When Zn2VN3 [Cmc2_1] is calculated with DFT-r2SCAN, the electron Fröhlich parameter α_e is 0.775, the electron-polaron binding energy E_b is 61 meV, the electron polaron mass is 0.96 mₑ, the hole Fröhlich parameter α_h is 0.957, the polaronic binding energy of a hole is 75 meV and the m_pol (holes) is 1.4 mₑ.

When LaYS3 [Pnma] (at 600 K) is calculated with DFT-r2SCAN, the a-axis lattice thermal conductivity is 1.1 W/m·K, the lattice thermal conductivity along [010] is 2.0 W/m·K and the κ_L along c is 0.94 W/m·K.

We ran r2SCAN+U and HSE06 on dittmarite-type KNiPO4·H2O and found that its highest polar longitudinal optical phonon frequency is 3570 cm^-1.

When beta-YAl3 is calculated with DFT-r2SCAN, the formation energy per atom is -0.46 eV per atom. In the lab, YAl3 (P63/mmc) shows a formation enthalpy of -186 kJ/mol, or -0.481 eV per atom (at 298 K, by high-temperature Calvet calorimetry).

When Li2TeO3 [C2/c] (at 300 K) is calculated with r2SCAN+rVV10, the lattice thermal conductivity (k_L) is 6.0 W/m·K, the monoisotopic lattice thermal conductivity is 6.1 W/m·K, the lattice thermal conductivity κ_L for 100 nm grains is 4.4 W/m·K, the lattice thermal diffusivity is 2.6 mm²/s, the volumetric heat capacity at constant volume is 2.33 MJ/(m³ K) and the heat-capacity-weighted relative anharmonic linewidth (% of phonon frequency) is 1.9.

When La4N2S3 [C2/c] is calculated with DFT-r2SCAN, the S 3p orbital occupancy per atom is 4.7 and the barycentre of the filled part of the S 3p band referenced to the valence band edge E_v is -1.81 eV.

When RuNi2Cu5 [C2/m] is calculated with DFT-r2SCAN, the ⟨d_NN⟩ (Ru site, 12-fold coordination) is 2.556 Å.

When tetra-auricupride (CuAu) is calculated with DFT-r2SCAN, the reflectance (λ = 450 nm) is 51 %, the reflectance (λ = 550 nm) is 63 %, the reflectance (λ = 633 nm) is 71 % and the reflectance (λ = 650 nm) is 74 %.

When Mg2In3CrS8 [R-3m] is calculated with DFT-r2SCAN, the B_0 is 75 GPa.

When a native Lu interstitial (Lu_i) in M'-LuTaO4 [P2/c] is calculated with DFT-HSE06, the (3+/2+) CTL above the VBM is 4.26 eV, the (3+/2+) CTL below the CBM is 1.49 eV, the (2+/+) CTL above the VBM is 4.48 eV and the (2+/+) CTL below the CBM is 1.27 eV.

We ran DFT-r2SCAN on Ag3SF2 [Immm] and found that its mean atomic volume is 15.9 Å³ per atom.

When TlGd(PO4)2 [I-4m2] is calculated with DFT-r2SCAN, the Tl 6s orbital occupancy per atom is 0.7, the barycentre of the filled part of the Tl 6s band referenced to the valence band edge E_v is -5.99 eV, the Tl 6p orbital occupancy per atom is 0.7, the barycentre of the filled part of the Tl 6p band referenced to the valence band edge E_v is -4.27 eV, the Gd 5d orbital occupancy per atom is 1.1 and the barycentre of the filled part of the Gd 5d band referenced to the valence band edge E_v is -3.29 eV.